Cu3YSr2O6, film with its surfaces parallel to the (101) planes, film thickness ~11 Å, plane indexed on the ordered lattice | vdW-DF-C09 | density of states within about 0.2 eV of the Fermi level: 0.310 states/eV per atom
Ti4Cu (I4/m) | r²SCAN+rVV10 | density of states within about 0.2 eV of the Fermi level: 1.432 states/eV per atom
ZrTiSe3Te (Cm), -3% biaxial strain in the (100) plane, other dimensions held | HSE06 | density of states within about 0.2 eV of the Fermi level: 0.120 states/eV per atom
Zn2AgMg3 (P4/mmm) | r²SCAN+D3(BJ)+SOC | density of states within about 0.2 eV of the Fermi level: 0.262 states/eV per atom
Sn2YLa (P4/mmm) | r2SCAN | density of states within about 0.2 eV of the Fermi level: 0.844 states/eV per atom | Drude plasma energy (mean over directions): 3.281 eV | Drude plasma energy (in the basal plane): 3.017 eV | Drude plasma energy (along c): 3.752 eV | resistivity times mean free path, ρλ (mean over directions): 19.03 10⁻¹⁶ Ω m² | resistivity times mean free path, ρλ (in the basal plane): 23.24 10⁻¹⁶ Ω m²
IrCr2 (Cmcm), +1.5% isotropic strain within the (001) plane | r2SCAN (remark: doubtful: the average over energy may be far from the value at the Fermi level itself, and can even change the other way) | density of states within about 0.2 eV of the Fermi level: 1.049 states/eV per atom
MgRuNiGa (F-43m), (110) surface, 6.3 Å film | HSE06 | density of states within about 0.2 eV of the Fermi level: 0.514 states/eV per atom
PbSiC (P-3m1) | MS1 | density of states within about 0.2 eV of the Fermi level: 0.344 states/eV per atom
ordered Hf0.5Zr0.5TaN2 (Pmm2) | LDA | density of states within about 0.2 eV of the Fermi level: 0.307 states/eV per atom
Sn7Si (I-42m) | r2SCAN | density of states within about 0.2 eV of the Fermi level: 0.472 states/eV per atom
cubic perovskite strontium ferrate(IV) (Pm-3m) | TM | density of states within about 0.2 eV of the Fermi level: 0.223 states/eV per atom | spin polarisation near the Fermi level: -27.93 % | largest spin moment on one atom: 2.889 μB [measured: ordered moment 2.96 μB (for Fe, at 2 K, by neutron diffraction, on a single crystal)]
Al5AgCo4 (P4/mmm) | r2SCAN (remark: doubtful) | density of states within about 0.2 eV of the Fermi level: 0.454 states/eV per atom
V2Pt3Pd (Cmmm) | r2SCAN | density of states within about 0.2 eV of the Fermi level: 1.004 states/eV per atom
Pd5Ti3 (P4/mmm), uniaxial strain ε = -2.4% along [100] | HSE03 | density of states within about 0.2 eV of the Fermi level: 0.523 states/eV per atom | energy relative to the unstrained cell: 1.213 meV/atom | uniaxial stress, positive in tension: -0.981 GPa
Hf3S2Se2Te2 (P3m1) | TM | density of states within about 0.2 eV of the Fermi level: 0.210 states/eV per atom
Ti2NbC2N (P3m1), using the HfTi2C2N cell parameters | SCAN | density of states within about 0.2 eV of the Fermi level: 0.325 states/eV per atom
copper gallium diselenide (P3m1) | rev-vdW-DF2 | density of states within about 0.2 eV of the Fermi level: 0.208 states/eV per atom | mean Fermi velocity: 2.495 10⁵ m/s
RuYH6 (C2/m) | PBEsol | density of states within about 0.2 eV of the Fermi level: 0.263 states/eV per atom
Co2KAs2 (I4/mmm) | PBEsol | density of states within about 0.2 eV of the Fermi level: 0.444 states/eV per atom | Drude plasma energy (mean over directions): 3.177 eV | Drude plasma energy (in the basal plane): 3.669 eV | Drude plasma energy (along c): 1.832 eV | resistivity times mean free path, ρλ (mean over directions): 21.98 10⁻¹⁶ Ω m² | resistivity times mean free path, ρλ (in the basal plane): 16.15 10⁻¹⁶ Ω m²
Cu2MgBaP2 (P-3m1), -0.5% isotropic strain within the (11-20) plane | r²SCAN+SOC | density of states within about 0.2 eV of the Fermi level: 0.078 states/eV per atom
TlCuPtSc (F-43m) | r²SCAN+SOC | density of states within about 0.2 eV of the Fermi level: 0.455 states/eV per atom | mean Fermi velocity: 5.699 10⁵ m/s
FeNb8 (Fmmm) | HSE06 | density of states within about 0.2 eV of the Fermi level: 0.796 states/eV per atom
Zn2AuTi (P4/mmm) | PBEsol | density of states within about 0.2 eV of the Fermi level: 0.953 states/eV per atom | mean Fermi velocity: 3.552 10⁵ m/s
InZnIrZr (F-43m), under uniaxial strain of +2% in the [110] direction, other dimensions fixed | MS-B86bl | density of states within about 0.2 eV of the Fermi level: 0.229 states/eV per atom | mean Fermi velocity: 2.740 10⁵ m/s | energy relative to the unstrained cell: 4.986 meV/atom | uniaxial stress, positive in tension: 4.604 GPa